DFT results

We ran HSE06+BSE on MgMoO4 (space group C2/c) and found that its binding energy of the lowest Q = 0 exciton is 1.293 eV, its lowest dipole-allowed exciton energy is 3.499 eV and its n_BSE(589 nm) is 2.147. In experiments on MgMoO4 (C2/m), the refractive index is 1.84 (powder, at 589 nm, greatest principal value, grain immersion in white light). When TlCs2Br3 (space group Immm) is calculated with HSE06+BSE, the binding energy of the lowest Q = 0 exciton is 1.155 eV, the lowest dipole-allowed exciton energy is 3.575 eV and the n_BSE(589 nm) is 2.030. When CsRb2BiO4 (space group I-42m) is calculated with HSE06+BSE, the binding energy of the lowest Q = 0 exciton is 2.182 eV and the lowest dipole-allowed exciton energy is 1.996 eV. When CsZn2BO3Cl2 (space group R32) is calculated with HSE06+BSE, the binding energy of the lowest Q = 0 exciton is 1.078 eV, the lowest dipole-allowed exciton energy is 4.936 eV and the n_BSE(589 nm) is 1.680.